LiCaAl2 (R-3m, #166)
functional: isotropic Eliashberg theory in PBEsol
superconducting Tc within the isotropic approximation to Eliashberg theory: 0.3 K

Ba2Bi3 (Immm)
functional: isotropic Eliashberg theory in PBEsol
superconducting Tc within the isotropic approximation to Eliashberg theory: 3.3 K
measured: superconducting temperature 4.4 K